Simulation summary

crystal  symmetry  system  theory  remark  result  measured
holmium nickel germanide (Ho2NiGe6)  Amm2  -  DFT (r2SCAN)  -  unscreened Drude plasma frequency ħω_p 4.14 eV; lowest principal unscreened plasma frequency 2.38 eV; lowest-energy plasmon 16.40 eV; Q_LSP (−ε′/ε″) at 633 nm 0.02; solar energy absorption of an opaque layer 40 %; T_vis of a 10 nm film 21 %  -
BaAg2F6  P-31m  -  hybrid DFT (HSE06)  -  size of the largest magnetic moment inside any silver atomic sphere 0.66 μB; size of the largest magnetic moment inside any fluorine atomic sphere 0.17 μB  -
Y-Cu-Sn compound Y2Cu2Sn  Cmmm  -  DFT (r2SCAN)  -  hyperbolic bandwidth 0.00 eV; mean interband ε″ (800–2500 nm) 32  -
C11H12O3  C2  -  r2SCAN+rVV10  -  m*_DOS (electrons) 7.3 m₀; NC (300 K) 4.9e+20 cm^-3; splitting between the lowest and second-lowest conduction bands 0.01 eV; mh* 8.5 m₀; density of states effective mass of holes 5.2 m₀; effective density of states in the valence band at room temperature 3e+20 cm^-3  -
AgSnAsTe3  P2_1/m  -  HSE06 + SOC  -  electrical conductivity divided by relaxation time (undoped, third-best conducting axis, 300 K) 7.3e-05 ×10¹⁸ per Ω m s; electrical conductivity divided by relaxation time (undoped, third-best conducting axis, 600 K) 0.037 ×10¹⁸ per Ω m s; electrical conductivity divided by relaxation time (undoped, third-best conducting axis, 900 K) 0.36 ×10¹⁸ per Ω m s  -
mercuric molybdate  C2/c  conduction electrons  r2SCAN + SOC  -  peak relaxation-time-normalized power factor at room temperature 27 ×10¹⁰ W/(m K² s); peak relaxation-time-normalized power factor at 600 K 60 ×10¹⁰ W/(m K² s); peak relaxation-time-normalized power factor at 900 K 80 ×10¹⁰ W/(m K² s)  -
V-Ir-Al-In compound V4Ir6AlIn  I4/mmm  -  SCAN  doubtful: it includes the strain energy of another functional's geometry  formation energy from the elements -0.63 eV per atom  -
CaMnAs2O7  P2_1/c  -  r2SCAN+U shifted to the HSE06 gap  -  lowest photon energy with direct absorption coefficient α_dir ≥ 1 μm⁻¹ 4.56 eV; computed excess of the optical onset over the energy gap 0.96 eV; lowest photon energy with direct absorption coefficient α_dir ≥ 10 μm⁻¹ 5.82 eV; α_direct at λ = 589 nm 0.00 per μm; η_max of an ideal 0.5 μm thick solar cell (direct transitions only) 0.1 %  -
Co-Ni-Pd compound Co5Ni6Pd  Cmmm  -  DFT (r2SCAN)  -  cobalt 3d density of states at the Fermi energy per eV per cobalt atom 0.79; nickel 3d density of states at the Fermi energy per eV per nickel atom 0.53; palladium 4d density of states at the Fermi energy per eV per palladium atom 0.40  -
copper mercury tin selenide (Cu2HgSnSe4)  Pmn2_1  -  r2SCAN+rVV10  -  copper 3d density of states at the Fermi energy per eV per copper atom 0.010; mercury 5d density of states at the Fermi energy per eV per mercury atom 0.001; tin 5s density of states at the Fermi energy per eV per tin atom 0.00; tin 5p density of states at the Fermi energy per eV per tin atom 0.00; selenium 4p density of states at the Fermi energy per eV per selenium atom 0.007  -
NaPdTeO6  P-31c  -  DFT (r2SCAN)  -  palladium 4d density of states at the Fermi energy per eV per palladium atom 0.97; tellurium 5s density of states at the Fermi energy per eV per tellurium atom 0.005; tellurium 5p density of states at the Fermi energy per eV per tellurium atom 0.025; oxygen 2p density of states at the Fermi energy per eV per oxygen atom 0.57  -
AuIrSe4  P2/m  -  Boltzmann equation in r2SCAN  -  fraction of the phonon thermal conductivity carried by interband tunneling at room temperature (r2SCAN BTE) 0.23 %; max-to-min anisotropy ratio of the phonon thermal conductivity at room temperature from r²SCAN BTE calculations 4.58; lowest principal lattice thermal conductivity at room temperature from the phonon Boltzmann equation with r2SCAN force constants 7.49 W m⁻¹ K⁻¹; average relative linewidth ⟨Γ/ω⟩ at room temperature from the r2SCAN phonon Boltzmann equation 0.36 %; κl,avg at room temperature (r²SCAN) 17.45 W m⁻¹ K⁻¹  -
manganese palladium platinum oxide (MnPd2PtO6)  Cmmm  -  AM05  -  DOS near EF (about ±0.4 eV) 0.403 states/eV per atom; spin polarisation in the vicinity of the Fermi level -5.46 %; maximum spin magnetic moment on a single atom 4.064 μB  -
6H-Ba3YIr2O9  -  neutral missing Ba atom (VBa), 2b lattice site, (x, y, z) = (0, 0, 0.25), Ba-rich chemical potential limit  DFT (r2SCAN)  -  unrelaxed formation energy E_f 7.61 eV; net moment change 3.5 μB  -
strontium scandate  Cmcm  hole transport  r2SCAN + SOC  -  peak relaxation-time-normalized power factor at room temperature 16 ×10¹⁰ W/(m K² s); peak relaxation-time-normalized power factor at 600 K 31 ×10¹⁰ W/(m K² s); peak relaxation-time-normalized power factor at 900 K 38 ×10¹⁰ W/(m K² s)  -
MnB  Cmcm  -  DFT (r2SCAN)  -  largest atomic magnetic moment 2.16 μB; magnetization 1.46 T; Fermi-level spin polarization magnitude 8 %; energy gain of the FM state over the most stable alternative spin configuration 5 meV per magnetic atom  saturation moment per atom 0.77 μB (10 K, vibrating-sample magnetometry)
Ba3CaGe2O6  P-3m1  conduction electrons  HSE06 + SOC  -  peak relaxation-time-normalized power factor at room temperature 19 ×10¹⁰ W/(m K² s); peak relaxation-time-normalized power factor at 600 K 48 ×10¹⁰ W/(m K² s); peak relaxation-time-normalized power factor at 900 K 70 ×10¹⁰ W/(m K² s)  -
MnBO3  C2/c  -  r2SCAN+U  -  site-projected magnetic moment of Mn 3.41 μB  -
lead manganese chloride (Pb5Mn3Cl16)  Cm  -  r2SCAN+U+rVV10  -  energy above the convex hull 78 meV per atom; mass per unit volume 4.19 g/cc; formation energy per atom including spin-orbit coupling -1.339 eV per atom  -
Ag3GeF7  Cm  conduction electrons  HSE06 + SOC  -  peak relaxation-time-normalized power factor at room temperature 3.1 ×10¹⁰ W/(m K² s); peak relaxation-time-normalized power factor at 600 K 8.8 ×10¹⁰ W/(m K² s); peak relaxation-time-normalized power factor at 900 K 16 ×10¹⁰ W/(m K² s)  -
C4H14N2O10S2V  P-1  -  r2SCAN+U+rVV10  -  Curie–Weiss θ -2.2 K  -
iridium sesquiselenide  R-3c  -  DFT (r2SCAN)  without LO-TO splitting  highest Γ-point phonon frequency 277 1/cm  -
Hf6PtAl2  P-62m  -3% biaxial strain in the (11-20) plane, other dimensions held  DFT (PBEsol)  -  DOS near EF (about ±0.2 eV) 0.833 states/eV per atom; strain energy per atom 35.47 meV per atom; mean in-plane stress (negative in compression) -10.21 GPa  -
Pb2HfOS3  Immm  -  DFT (r2SCAN)  -  directionally averaged hole effective mass (harmonic mean) 0.298 m₀  -
Mg2BeS2Te  Cmc2_1  -  DFT (PBEsol)  -  computed minimum vertical band gap 2.932 eV  -
Hf-Ti-Ni-W compound HfTiNi2W2  Imm2  -  SCAN  -  computed E_gap 0.00 eV  -
C6H16ClIN2Zn  C2/c  at 2 GPa  r2SCAN+D3(BJ)  -  longest Zn–neighbour distance in the first coordination sphere 2.202 Å; volume change -11.74 %  -
Ga2TeS  C2/m  -  PET-OMat-S+D3(BJ) (machine-learned potential)  -  formation energy from the elements -0.48 eV per atom  -
Tl2USb2S6  P-1  -  r2SCAN+rVV10  -  absolute value of the spin moment μS at the U site (SOC included) 1.77 μB  -
lithium thorium phosphide (Li5ThP3)  Cmcm  -  DFT (r2SCAN)  -  energy above the convex hull 50 meV per atom; cohesive energy per atom 3.65 eV per atom; mass per unit volume 4.00 g/cc; formation energy per atom including spin-orbit coupling -0.989 eV per atom  -
dibismuth tritelluride  R3m  2D slab, 2 ML  r2SCAN+D4  -  cleavage energy 0.25 J/m²  -
Nd2O3  Ia-3  -  DFT (r2SCAN)  4f levels left out  energy above the convex hull 0.0 meV per atom; mass per unit volume 6.47 g/cc  density 6.63 g/cm³ (bixbyite)